According to DFT-r2SCAN, alpha-CuInSe2 has a V(300 K) of 24.79 A^3/atom, a density ρ at T = 300 K of 5.63 g/cc, a bulk modulus without zero-point or thermal effects of 61 GPa, a bulk modulus K at T = 0 K of 60 GPa, a bulk modulus K at T = 300 K of 59 GPa and a heat capacity Cp at 300 K of 96.4 J/(mol K). Experiment gives it a volume of 24.24 Å³/atom (diffraction), a density of 5.65 g/cm³ (298 K) and a bulk modulus of 75 GPa.
According to DFT-r2SCAN, HfGe [Fm-3m] has a V(300 K) of 20.02 A^3/atom, a density ρ at T = 300 K of 10.41 g/cc, a bulk modulus without zero-point or thermal effects of 122 GPa, a bulk modulus K at T = 0 K of 121 GPa, a bulk modulus K at T = 300 K of 119 GPa and a heat capacity Cp at 300 K of 48.0 J/(mol K).
According to DFT-r2SCAN, Cu2ScO4 [I41/a] has a V(300 K) of 9.99 A^3/atom, a density ρ at T = 300 K of 5.60 g/cc, a bulk modulus without zero-point or thermal effects of 186 GPa, a bulk modulus K at T = 0 K of 180 GPa, a bulk modulus K at T = 300 K of 177 GPa and a heat capacity Cp at 300 K of 134.4 J/(mol K).
According to DFT-r2SCAN, SrSc2S4 [Pnma] has a V(300 K) of 21.97 A^3/atom, a density ρ at T = 300 K of 3.30 g/cc, a bulk modulus without zero-point or thermal effects of 75 GPa, a bulk modulus K at T = 0 K of 74 GPa, a bulk modulus K at T = 300 K of 72 GPa and a heat capacity Cp at 300 K of 161.7 J/(mol K). As measured, SrSc2S4 (Pnma) has a volume of 21.44 Å³/atom (diffraction).
According to DFT-r2SCAN, CaZn [Cmcm] has a V(300 K) of 26.66 A^3/atom, a density ρ at T = 300 K of 3.28 g/cc, a bulk modulus without zero-point or thermal effects of 34 GPa, a bulk modulus K at T = 0 K of 33 GPa, a bulk modulus K at T = 300 K of 32 GPa and a heat capacity Cp at 300 K of 50.6 J/(mol K). In experiments on CaZn (Cmcm), the density is 3.23 g/cm³ (CrB type, X-ray density, X-ray diffraction).
At the DFT-r2SCAN level, B4C [Cm] shows a V(300 K) of 7.31 A^3/atom, a density ρ at T = 300 K of 2.51 g/cc, a bulk modulus without zero-point or thermal effects of 245 GPa, a bulk modulus K at T = 0 K of 237 GPa, a bulk modulus K at T = 300 K of 237 GPa and a heat capacity Cp at 300 K of 52.5 J/(mol K). In experiments on B4C (R-3m), the density is 2.52 g/cm³ (pore-free), the bulk modulus is 234.9 GPa (ceramic, 298 K, ultrasonic) and the heat capacity is 51 J/(mol K) (ceramic).
According to DFT-r2SCAN, Cu2GaAlS4 [I-4] has a V(300 K) of 18.67 A^3/atom, a density ρ at T = 300 K of 3.91 g/cc, a bulk modulus without zero-point or thermal effects of 87 GPa, a bulk modulus K at T = 0 K of 85 GPa, a bulk modulus K at T = 300 K of 83 GPa and a heat capacity Cp at 300 K of 177.6 J/(mol K).
At the DFT-r2SCAN level, CuAu-type InGaP2 shows a V(300 K) of 23.05 A^3/atom, a density ρ at T = 300 K of 4.44 g/cc, a bulk modulus without zero-point or thermal effects of 77 GPa, a bulk modulus K at T = 0 K of 75 GPa, a bulk modulus K at T = 300 K of 75 GPa and a heat capacity Cp at 300 K of 89.2 J/(mol K).